DFT results

## Zn₂Au₂Ti (space group Cmcm)
r²SCAN results
Bader volume averaged over Ti sites: 10.3 Å³
Bader volume averaged over Au sites: 21.2 Å³
Bader volume averaged over Zn sites: 13.3 Å³

## NbNi2Zn3 (space group P4/mmm)
r2SCAN+rVV10 results
cell volume per atom: 12.8 Å³ per atom

## InPd₉Sb₂ (space group P-3m1), +2.25% shear strain between [0001] and [1-100]
GGA-PBEsol results
DOS within ~0.4 eV of EF: 0.381 states/eV per atom
strain energy per atom: 1.330 meV atom⁻¹
tangential stress: 1.191 GPa

## Sr2NdCu2NbO8 (space group I4/mcm)
r2SCAN+U results
remark: 4f levels left out
hull distance: 0.0 meV atom⁻¹
crystallographic density Dx: 6.26 g cm⁻³
total mag. moment w/o 4f contribution: 0.00 μB per formula unit

## Al₂Ru₂La₂C (space group C2/m)
r²SCAN results
stiffness coefficient c11: 86.3 GPa
stiffness coefficient c12: 68.7 GPa
stiffness coefficient c13: 42.2 GPa
stiffness coefficient c22: 160 GPa
stiffness coefficient c23: 64.9 GPa
stiffness coefficient c33: 156 GPa

## CaTi2O4-type Cr₂MgO₄
GGA-PBE results
cell volume per atom: 9.5 Å³ per atom
measured: Cr2MgO4 (Fd-3m): volume 10.32 Å³/atom (293 K, diffraction)

## CuNiV₂ (space group P4/mmm)
GGA-PBEsol results
computed electronic band gap: 0.00 eV

## RhCoSr₂Si₂ (space group P-4m2)
r2SCAN+rVV10 results
stiffness coefficient c11: 134 GPa
stiffness coefficient c12: 39.0 GPa
stiffness coefficient c13: 20.4 GPa
stiffness coefficient c33: 35.5 GPa
stiffness coefficient c44: 21.6 GPa
stiffness coefficient c66: 66.5 GPa

## ZrY₆O₁₂ (space group R-3), neutral yttrium vacancy (V_Y), 38-atom cell, from the pure elements
GGA-PBEsol results
ΔEf: 12.13 eV

## Sn₄Hf₅ (space group P6₃/mcm)
r2SCAN+rVV10 results
crystallographic density Dx: 11.84 g cm⁻³
E_compound − E_competing phases: -34 meV atom⁻¹
cohesive energy (E_coh): 5.75 eV per atom
N(EF): 0.41 per eV per atom

## Mg3HgZn2S6 (space group P1), Cm order with 40% unlike pairs
HSE results
computed electronic band gap: 2.94 eV

## MnScSi (space group P-62m)
r²SCAN results
square root of the c-axis mean-square displacement (MSD) of Sc at 298 K: 0.073 Å
Sc RMS displacement ⊥ c at 298 K: 0.076 Å
square root of the c-axis mean-square displacement (MSD) of Mn at 298 K: 0.081 Å
Mn RMS displacement ⊥ c at 298 K: 0.072 Å
square root of the c-axis mean-square displacement (MSD) of Si at 298 K: 0.070 Å
Si RMS displacement ⊥ c at 298 K: 0.078 Å

## ErNiAl2 (space group Cmcm)
r²SCAN results
unscreened plasma frequency: 4.01 eV
vF,rms: 5.27 ×10⁵ m/s
product of resistivity and mean free path: 17.2 ×10⁻¹⁶ Ω m²
ħω_p,min: 3.17 eV
maximum plasma frequency: 4.88 eV
ρλ product along the best axis: 11.8 ×10⁻¹⁶ Ω m²

## AuPt₂RhMg₄ (space group R-3m)
r²SCAN results
Rh 4d contribution to N(EF) in states per eV per Rh atom: 0.94
Pt 5d contribution to N(EF) in states per eV per Pt atom: 0.35
Au 5d contribution to N(EF) in states per eV per Au atom: 0.14

## Ag₂Sb₂S₅ (space group P-1)
r²SCAN results
energy separation between the two highest valence bands: 0.89 eV

## Ru2PtNiAl4 (space group P4mm)
LDA (VWN) results
DOS within ~0.2 eV of EF: 0.429 states/eV per atom